Calculated properties

## Hf2Ag (I4/mmm)
r2SCAN results
B0: 121 GPa

## zinc cyanamide (ZnCN2) (#119)
LDA results
atomic volume: 12.3 Å3/atom
measured: ZnCN2 (I-42d): volume 13.16 Å³/atom (293 K, diffraction)

## Na4AgCu3F12 (#204)
r2SCAN+U results
asymmetry parameter of the electric field gradient at Cu: 0.12
magnitude of e²qQ/h at the Cu site: 85.6 MHz
max. NQR freq. (Cu): 42.9 MHz
main component Vzz of the EFG tensor at F: 12.3 ×10²¹ V/m²
asymmetry parameter of the electric field gradient at F: 0.03

## vysotskite (palladium sulfide) (#84), P on the S site
r2SCAN with HSE06 band edges results
number of singly occupied orbitals in the +1 charge state: 0.00
number of singly occupied orbitals in the 0 charge state: 1
number of singly occupied orbitals in the -1 charge state: 0.00

## C12H14O2S (#2)
r2SCAN+rVV10 results
average QTAIM charge of C: 0.04 e
average QTAIM charge of H: 0.05 e
average QTAIM charge of O: -1.25 e
average QTAIM charge of S: 1.36 e

## Fe2SnS4 (#62)
r2SCAN results
B0: 66 GPa

## Ni5Al6 (#71)
r2SCAN results
elastic shear modulus: 83 GPa
elastic modulus (E): 213 GPa

## Cd4ZnHgSe6 (#8)
HSE06 results
harmonic mean of the directional hole effective masses: 0.247 m_0
enthalpy of mixing ΔH_mix from the P3m1 end members Cd2HgSe3 and Cd2ZnSe3: -1.066 meV/atom

## zinc oxide (ZnO) (#156), neutral O vacancy defect (site 1 of 6), 36-atom cell, O-rich growth conditions
HSE06 results
remark: doubtful: it includes the strain energy of another functional's geometry
defect formation energy: 3.96 eV

## CsPuSeF2 (Cmcm)
r2SCAN+rVV10 results
theoretical insulating-spin bandgap: 2.98 eV

## MgNiFe4O8 (#12), temp. 600 K
r2SCAN+U results
50% quantile of the κL-weighted phonon frequency distribution for a 100 nm grain size: 103 1/cm
90% quantile of the κL-weighted phonon frequency distribution for a 100 nm grain size: 262 1/cm

## HoTl (#221)
r2SCAN results
ε2^inter(0.5 eV): 17
ε2^inter(0.75 eV): 34
ε2^inter(1 eV): 48
ε2^inter(1.25 eV): 39
ε2^inter(1.5 eV): 29
ε2^inter(2 eV): 25